First-principles data

1. SmPd₂Al₃ (P6/mmm): rev-vdW-DF2 mean atomic volume 17.8 Å^3/atom [observed: volume 17.76 Å³/atom (diffraction)]
2. ScMoO₄F (C2/m): r2SCAN vibrational Helmholtz energy A_vib at 50 K 68 meV per atom, vibrational Helmholtz energy A_vib at 100 K 66 meV per atom, vibrational Helmholtz energy A_vib at 200 K 54 meV per atom, vibrational Helmholtz energy A_vib at 298 K 35 meV per atom, vibrational Helmholtz energy A_vib at 600 K -59 meV per atom, vibrational Helmholtz energy A_vib at 1000 K -239 meV per atom
3. Ni₇Sn₃ (C2/m): r2SCAN shear modulus 60.2 GPa, modulus of elasticity in tension 162 GPa, ν 0.34, mass density 9.67 g cm⁻³, bulk modulus B 171 GPa, universal anisotropy 0.83
4. Na₅LiCl₆ (C2/m): r2SCAN shifted to the HSE06 gap direct-transition absorption onset at α = 1 × 10⁴ cm⁻¹ 6.68 eV, theoretical energy difference ΔE (absorption onset minus band gap) 0.01 eV, direct-transition absorption onset at α = 10 × 10⁴ cm⁻¹ 7.29 eV, direct-transition absorption coefficient α(589 nm) 0.00 per μm, η_max of an ideal 0.5 μm thick solar cell (direct transitions only) 0.0 %
5. Hf₂Co₃Ru (P6₃/mmc), 99Ru Mössbauer spectrum: r2SCAN EFG asymmetry parameter η at the Ru site 0.00
6. Y₃Fe₄Ga₄ (I-42m), neutral V_Ga, 33-atom simulation cell: r2SCAN (remark: doubtful: the cells may differ in a second way, such as a distortion that only some of them made, so their differences needn't come from the stated change) net spin magnetisation per cell 27.78 μ_B, largest local magnetic moment (spin contribution) 2.886 μ_B
7. zinc-blende GeSi (F-43m), W on Ge's site: r2SCAN with HSE06 band edges (remark: further charges may be stable) zero-phonon transition energy for hole capture by the q = -1 defect 0.76 eV, relaxation energy E_rel (hole capture, initial charge -1) 0.07 eV, peak emission energy Eem for hole capture at charge -1 (if radiative) 0.69 eV, emission FWHM at room temperature for hole capture in charge state -1 0.14 eV
8. Li₂CuSn₂ (I4₁/amd): r2SCAN (remark: metallic, and in good metals electrons carry most of the heat) B/G 1.68, longitudinal speed of sound 4.17 km/s, sound velocity vT (shear mode) 2.40 km/s, Debye sound velocity vD 2.67 km/s, Debye temperature TD 299 K, κ_min 0.71 W/(m K)
9. LiNbO3-type PbZnO3 (R3c): r2SCAN averaged Pb self-IFC 303 N/m, averaged Zn self-IFC 130 N/m, averaged O self-IFC 161 N/m
10. YMnRuSi₂ (103) (I-4m2), half a layer of Mn termination above Ru: r2SCAN WF 3.80 eV
11. MoNiB2 (P21/m): r2SCAN magnitude of e²qQ/h at the Ni site 4.80 MHz, highest Ni NQR frequency 2.60 MHz
12. Cs₃NdTm₂Se₆ (C2/m): r2SCAN+rVV10 electron effective mass along a 0.43 m_e, effective electron mass in the b direction 0.44 m_e, me* (⊥ ab) 0.57 m_e
13. In₃GaTe₄, sheet, -1.5% uniaxial strain along the shortest lattice vector: r2SCAN directionally averaged hole effective mass (harmonic mean) 2.879 m_e, ΔE vs. the undeformed cell 1.442 meV per atom, in-plane uniaxial stress (+ tensile, − compressive) -0.765 N/m
14. V3S2, Ti substituting for V (13-fold site) in a sheet, 6.67% Ti: LDA (remark: doubtful) WF 4.59 eV
15. RbNa₂P (Fm-3m): PBEsol directionally averaged hole effective mass (harmonic mean) 0.272 m_e, arithmetic mean of the Voigt and Reuss shear moduli 10.80 GPa, modulus of elasticity (Hill average) 28.16 GPa, C11 43.59 GPa, C12 14.11 GPa
16. C₈H₁₁N₇O₅ (P-1): r2SCAN+rVV10 average electron effective mass 12.00 m_e